First-principles data

Experiment gives N2 (solid) a refractive index of 1.22 (4 K). HSE06+BSE predicts that N (space group #71) has a binding energy of the first direct exciton of 6.414 eV, an energy of the lowest optically active exciton of 7.646 eV, a strong-absorption edge at α = 10 × 10⁴ cm⁻¹ of 7.540 eV, a reflectance (589 nm) of 2.736 % and a refractive index at 589 nm of 1.396.
r²SCAN+rVV10 predicts that InSbBr6 (space group C2) has an elastic constant C11 of 30.3 GPa, an elastic constant C12 of 11.5 GPa, an elastic constant C13 of 5.6 GPa, an elastic constant C22 of 31.0 GPa, an elastic constant C23 of 5.8 GPa and an elastic constant C33 of 22.0 GPa.
r2SCAN predicts that AlAg7F12 (space group #2) has an electron occupation of the 4d subshell per silver atom of 9.7, a centroid of the occupied Ag 4d PDOS (E_VBM = 0) of -1.56 eV, an electron occupation of the 3p subshell per aluminum atom of 0.5, a centroid of the occupied Al 3p PDOS (E_VBM = 0) of -5.33 eV, an electron occupation of the 2p subshell per fluorine atom of 5.7 and a centroid of the occupied F 2p PDOS (E_VBM = 0) of -4.05 eV.
r²SCAN+rVV10 predicts that CoFeS2 (space group Aem2) (at 300 K) has a phonon frequency below which 50% of the heat is carried for a grain size of 100 nm of 65 1/cm and a phonon frequency below which 90% of the heat is carried for a grain size of 100 nm of 128 1/cm.
r²SCAN's bands fitted to HSE06's (with spin-orbit coupling) gives SnRbGe2As3 (space group #62) (temperature: 300, bands: hse06, carriers: holes, doping: 19) an energy gap E_g of the band structure used, at the HSE06+SOC level of 1.42 eV.
r2SCAN predicts that CoCu3S4 (space group #121) has a saturation magnetisation μ_0M_s of 0.13 T and a spin polarization at E_F of 11 %.
In the lab, Sr3SbN (Pm-3m) shows a band gap of 1.15 eV (powder, diffuse reflectance). HSE06 predicts that inverse perovskite Sr3SbN has a calculated bandgap of 0.95 eV.
r²SCAN + SOC gives n-type conduction in LiCs2AsO4 (space group #36) a thermoelectric power at 600 K and a carrier density of 1e+18 cm⁻³ of -479 μV/K, a thermoelectric power at 600 K and a carrier density of 1e+19 cm⁻³ of -284 μV/K and a thermoelectric power at 600 K and a carrier density of 1e+20 cm⁻³ of -114 μV/K.
HSE06 gives ordered Mg0.5Hg0.5S0.25Te0.75 (space group #156) a calculated bandgap of 0.39 eV.
HSE06 + SOC predicts that electrons in AgCd2AlTe4 (space group I-42m) has a highest power factor normalised by the relaxation time at 900 K with a Seebeck coefficient of magnitude no less than 100 microvolts per K of 6.8 ×10¹⁰ W/(m K² s).
r²SCAN+U gives Ti4Fe6O15 (space group #2) (remark: the magnetic order is undecided) a net magnetic moment μ of 0.64 μB per atom.
As measured, Bi2S3 (Pnma) has a cohesive energy of 2.89 eV per atom (heats of formation) and a formation enthalpy of -143.1 kJ/mol (298 K, tabulated standard enthalpy of formation). As measured, Bi2S3 (bismuthinite, Pnma) has a density of 6.78 g/cm³. r²SCAN+rVV10 gives Bi2S3 (space group C2/m) an E_above_hull of 32 meV per atom, a cohesive energy of the solid of 3.29 eV per atom, a D_calc of 6.55 g/cm^3 and an energy of formation including the spin-orbit interaction of -0.294 eV per atom.
r²SCAN+rVV10 predicts that Dy2PrK3S6 (space group #12) has a ⟨q_Bader⟩(K) of 0.80 e, a ⟨q_Bader⟩(Pr) of 1.97 e, a ⟨q_Bader⟩(Dy) of 1.97 e and a ⟨q_Bader⟩(S) of -1.39 e.
PET-OMat-S (machine-learned potential) gives BaNbP2 (space group R-3m) a B_0 of 78 GPa.
When LaTaON2 (C2/m) is measured, the band gap is 1.99 eV (powder, diffuse reflectance). HSE06 gives LaTaON2 (space group P1) a calculated bandgap of 2.27 eV.
r²SCAN+U shifted to the HSE06 gap gives V4Mn3Cs3O16 (space group #2) a static refractive index n(0) of 1.93, a high-frequency dielectric constant ε_∞ of 3.71, a refractive index at 589 nm of 1.99, a static electronic birefringence of 0.131, a Δn at 589 nm of 0.151 and a photon energy hν at the 1 per micron onset of direct absorption of 2.92 eV.
HSE06 + SOC gives n-type conduction in Bi2Ca2Ba2Se (space group #139) a highest power factor normalised by the relaxation time at 900 K with a Seebeck coefficient of magnitude no less than 100 microvolts per K of 13 ×10¹⁰ W/(m K² s).
DD-RSH-CAM predicts that P_S (1-fold site) in Bi2OS2 (space group #129) (5% P) has a calculated E_gap (HOMO-LUMO) of 0.758 eV, a total spin magnetic moment of the cell of 1 μB and a maximum local spin moment of 0.333 μB.
HSE06 gives Br_i in glassy zirconium-aluminum-oxygen (18.2 at.% Zr, 18.2 at.% Al and 63.6 at.% O) (mean over sites) (remark: this method failed its lab check; a learned potential made the glass) an effective correlation energy U_eff at q = 0 of -0.63 eV.
r²SCAN+rVV10 predicts that P63/mmc Pt2Si3(0001) on P42/mnm MgF2(110) (remark: this method failed a lab check: work of separation) has a work of separation (WoS) of 0.486 J/m².
r2SCAN gives Mn4WNb (space group #216) a magnitude of the Mn spin magnetic moment with spin-orbit coupling of 2.88 μB.
HSE06 gives Pb3SnO6 (space group R-3) a calculated smallest valence-to-conduction band gap at the same k-point of 2.393 eV.
r²SCAN+rVV10 gives CoTeSe2 (space group #11) an electron occupation of the 3d subshell per cobalt atom of 7.7, a centre of gravity of the occupied Co 3d states with respect to the Fermi energy of -1.73 eV, an electron occupation of the 5s subshell per tellurium atom of 1.9, a centre of gravity of the occupied Te 5s states with respect to the Fermi energy of -11.47 eV, an electron occupation of the 5p subshell per tellurium atom of 3.9 and a centre of gravity of the occupied Te 5p states with respect to the Fermi energy of -3.18 eV.
r²SCAN+rVV10 shifted to the HSE06 gap gives Y2SiCl2 (space group #166) a calculated absorption onset relative to the band gap of 0.53 eV, a photon energy hν at the 10 per micron onset of direct absorption of 0.88 eV and an ideal solar cell efficiency for a 0.5 μm thick absorber with direct absorption only of 4.7 %.